Calculated properties

| compound | symmetry | system | lab value | theory | remark | result |
|---|---|---|---|---|---|---|
| Sr2VS4 | Pnn2 | at 300 K | - | r2SCAN+rVV10 | - | cubic forces at classical thermal displacements percent of harmonic 19; four phonon percent of heat carrying phonons scattering 12; tunnelling percent of conductivity 33 |
| BaTe3 (barium tritelluride) | P-42_1m | Te-site Se, site 4e at 0.2 0.7 0.5, in the growth that favours it most | - | r2SCAN+rVV10 with HSE06 band edges | - | formation energy with Fermi level in mid gap 0.16 eV |
| YNiBi2 | P4/nmm | - | - | r²SCAN | - | colour CIELAB (L*) 78; colour CIELAB (a*) -8; colour CIELAB (b*) 5; colour CIELAB (C*) 9 |
| trirutile magnesium tantalate | - | +0.8% uniaxial strain along [110] | unstrained MgTa2O6 (P42/mnm): band gap 4.28 eV (absorption edge in optical transmission) | HSE06 | - | calculated band gap 4.44 eV |
| Sr3PbCl8 | I4/mmm | - | - | r2SCAN+rVV10 | - | electrons per atom (filled shells, Pb 6s) 2.0; band centre from the valence band top (filled shells, Pb 6s) -5.68 eV; electrons per atom (filled shells, Pb 6p) 1.2; electrons per atom (filled shells, Cl 3p) 5.7; band centre from the valence band top (filled shells, Cl 3p) -1.51 eV |
| Zr3RhAl3Ge2 | P-62m | - | - | r²SCAN | - | field gradient Vzz (Zr) 3.19 ×10²¹ V/m²; field gradient's asymmetry (Zr) 0.28; quadrupole coupling size (Zr) 13.6 MHz; highest NQR line (Zr) 4.01 MHz; field gradient Vzz (Al) -2.23 ×10²¹ V/m²; field gradient's asymmetry (Al) 0.35 |
| Y2VO4(PO4) | I-4m2 | - | - | r²SCAN | - | distance to the next valence band 0.11 eV |
| Ca3Ni4Si4N3(001) surface | I4/mmm | - | - | learned potential, on a structure that it relaxed and DFT didn't | - | adsorption energy of H by a learned potential, on a structure that it relaxed and DFT didn't 0.04 eV |
| MnFeGa | P3m1 | - | - | r²SCAN | - | density 7.55 g/cm³; energy above competing phases 18 meV/atom; cohesive energy 3.73 eV/atom; states at Fermi level 0.25 per eV per atom |
| CsPr(SeO4)2 | P-3 | - | - | r2SCAN shifted to the HSE06 gap | - | refractive index at long wavelengths 1.61; electronic permittivity 2.59; refractive index at 589 nm 1.63; birefringence at long wavelengths 0.029; birefringence at 589 nm 0.030; Abbe number 53 |
| Mg2In2S3Te2 | P-3m1 | - | - | rev-vdW-DF2 | - | lowest optical phonon at the zone centre (negative if imaginary) 19.99 cm⁻¹ |
| CoNi | R-3m | - | - | r2SCAN, Reuss's bound at 300 K | - | Reuss bulk modulus at 300 K by r2SCAN 209.5 GPa |
| amorphous 59Bi2O3–41Nb2O5 (mol%) | - | - | - | r2SCAN+rVV10 | a learned potential made the glass | density 6.98 g/cm³ |
| SbO(PO4) | C2/c | - | - | r2SCAN's harmonic phonons | - | zero-point shift of the gap at a fixed lattice, with r2SCAN's phonons -604 meV; shift of the gap at 300 K at a fixed lattice, with r2SCAN's phonons -749 meV |
| CaTi2O4 | Pmmn | - | - | r2SCAN+U | - | elastic constant (C44) 44.8 GPa; elastic constant (C55) 97.1 GPa; elastic constant (C66) 35.1 GPa |
| Mg2ZnS3 | Cc | vacancy on the Mg sublattice, site 4a at 0 0.08 0 | - | r2SCAN with HSE06 band edges | further charges may be stable | zero phonon line (electron capture at charge -1) 1.96 eV; relaxation energy (electron capture at charge -1) 0.53 eV; mean phonon energy (electron capture at charge -1) 33 meV; lower bound on the Huang Rhys factor (electron capture at charge -1) 16.0; classical barrier to nonradiative capture (electron capture at charge -1) 0.97 eV; emission peak if radiative (electron capture at charge -1) 1.43 eV |
| LiGdSeS | R3m | - | - | r2SCAN shifted to the HSE06 gap | - | refractive index at 589 nm (across c) 2.65; refractive index at 589 nm (along c) 2.51 |
| Zr3TiBi2P2 | P3m1 | - | - | LAK | doubtful: it includes the strain energy of another functional's geometry | formation energy -0.88 eV/atom |
| CsIn5Br6 | C2/m | - | - | r2SCAN+SOC | - | valence spin splitting 0.00 meV; valence spin splitting coefficient α 0.00 eV Å; conduction spin splitting 0.00 meV; conduction spin splitting coefficient α 0.00 eV Å |
| Sc5Al4 | C2/m | - | - | r²SCAN | - | calculated band gap 0.00 eV |
| HfPdAuGa | F-43m | - | - | vdW-DF2 | - | volume 19.0 Å³/atom |
| SiO2 | I-43m | - | SiO2 (amorphous): electronic permittivity 2.15 (high-frequency dielectric constant); SiO2 (amorphous, fused quartz): refractive index 1.46 (visible); SiO2 (quartz (amethyst), P3121): size of the birefringence 0.009 (single crystal) | HSE06 | - | electronic permittivity 1.86; refractive index 1.36; birefringence 0.000; reflectance below the gap 0.024; electronic polarisability 3.00 Å³ per formula unit |
| In4PNSb2 | Amm2 | - | - | HSE06 | - | lowest optical phonon at the zone centre (negative if imaginary) 36.95 cm⁻¹ |
| film of tetragonal VNi3(101) on trigonal Pr2O3(0001) | - | - | - | r2SCAN+rVV10 with HSE06 band edges | this method failed a lab check: a barrier's change between two metals on one substrate; 4f levels left out | electron barrier 1.08 eV; hole barrier 4.11 eV |